1. gallium(III) arsenide (GaAs), +1.5% biaxial strain in the (001) plane: PBEsol (remark: doubtful) lattice strain perpendicular to the (001) planes -1.345 %
2. rock-salt BaTe (space group Fm-3m): PBEsol bulk modulus K 32 GPa [experimental value: bulk modulus = 29.4 GPa (high-pressure x-ray diffraction)]
3. CaCdBr4 (space group P2/m), sheet, 3 layers: PBE+D3 VBM depth below vacuum 7.35 eV
4. Ca3Ga2N4 (space group C2/c): PBE calculated minimum direct band gap 1.94 eV
5. GeSi₃ (space group No. 156): GW (G₀W₀@PBE) calculated smallest valence-to-conduction band gap at the same k-point 1.289 eV
6. palladium (Pd): LDA mean density of states in a window of roughly ±0.2 eV centred on EF 2.124 states/eV per atom, avg. Fermi velocity vF 2.966 10⁵ m/s, direction-averaged Drude plasma frequency 7.482 eV, mean ρ0 × λ over crystal directions 4.037 10⁻¹⁶ Ω m² [experimental value: plasma energy = 5.46 eV (Drude fit by eye to infrared optical constants)]
7. calcium iodide (CaI₂) (space group No. 227): DD-r2SCANH with spin-orbit coupling calculated band gap 5.48 eV [experimental value: CaI2 (P-3m1): band gap = 6.0 eV]
8. NaPd₃TlSe₂ (space group No. 166): PET-OMAD, quasi-harmonic to first order (on a structure that the potential relaxed and DFT didn't) direction-averaged linear CTE at 300 K (MLIP) 29.1 ×10⁻⁶ K⁻¹, MLIP-predicted coefficient of thermal expansion αa at 300 K 11.1 ×10⁻⁶ K⁻¹, coefficient of thermal expansion in the b direction at 300 K calculated with a machine learning interatomic potential 11.1 ×10⁻⁶ K⁻¹, thermal expansion coefficient along the c axis at 300 K from a machine-learned potential 65.0 ×10⁻⁶ K⁻¹
9. W₃Ta (space group No. 131): PBE E_f 0.05 eV per atom
10. YOI (space group P4/nmm): DD-r2SCANH with spin-orbit coupling calculated band gap 4.99 eV
11. potassium chloride (KCl): PBE bulk modulus K 16 GPa [experimental value: bulk modulus = 17.4 GPa (rocksalt, 293 K)]
12. Cd₂SSe (space group No. 160): SCAN calculated smallest valence-to-conduction band gap at the same k-point 1.081 eV
13. Ta2NiB2 (space group Immm): r²SCAN E_f -0.73 eV per atom
14. Li₄I₃Br (space group No. 221): LDA hole effective mass (harmonic mean over directions) 0.757 m_0, GH 17.77 GPa, Hill Young's modulus EH 43.80 GPa, Γ-point frequency of the computational cell's topmost phonon branch 228.3 1/cm, νH 0.232, longitudinal sound speed in the polycrystalline material 3.411 km/s
15. SrZn₂Ge₂ (space group No. 139): r2SCAN+rVV10 total magnetic moment per atom 0.00 μB/atom
16. PbInI₃ (space group No. 148): BEEF-vdW volume per atom 49.8 Å^3/atom
17. Th3N4 (space group R-3m): PBEsol total magnetic moment per atom 0.00 μB/atom
18. CaF2-type platinum dialuminide, +2.4% biaxial strain in the (110) plane: PBEsol mass per unit volume 7.955 g/cc, ⟨dNN⟩ 2.553 Å, shortest center-to-vertex distance in the Pt coordination polyhedron 2.553 Å, longest Pt–neighbour distance in the first coordination sphere 2.582 Å, lattice strain perpendicular to the (110) planes -3.284 % [experimental value: unstrained PtAl2 (Fm-3m): density = 7.963 g/cm³ (X-ray)]
19. Tl3GaF6 (space group P21/c): r2SCAN+rVV10 shear modulus 7 GPa, modulus of elasticity 19 GPa
20. Na₃AuO₂ (space group No. 72): HSE06+D3 total magnetic moment per atom 0.00 μB/atom
21. antifluorite Rb2Se (space group Fm-3m): PBEsol (remark: without LO-TO splitting) maximum zone-center phonon frequency (no LO-TO splitting) 101 1/cm
22. W₆Ni₁₆Be₇ (space group No. 225): r²SCAN mass per unit volume 11.35 g/cc, decomposition energy ΔEd (compound minus competing phases) 98 meV atom⁻¹, cohesive energy per atom 5.29 eV per atom, electronic DOS g(EF) 0.95 per eV per atom
23. germanium(IV) sulfide (GeS₂) (space group No. 137): rev-vdW-DF2 mass per unit volume 3.39 g/cc, decomposition energy ΔEd (compound minus competing phases) 22 meV atom⁻¹ [experimental value: GeS2 (phase not stated): density = 2.9 g/cm³]
24. Ta3N4 (space group Pm-3m): PBE volume per atom 11.3 Å^3/atom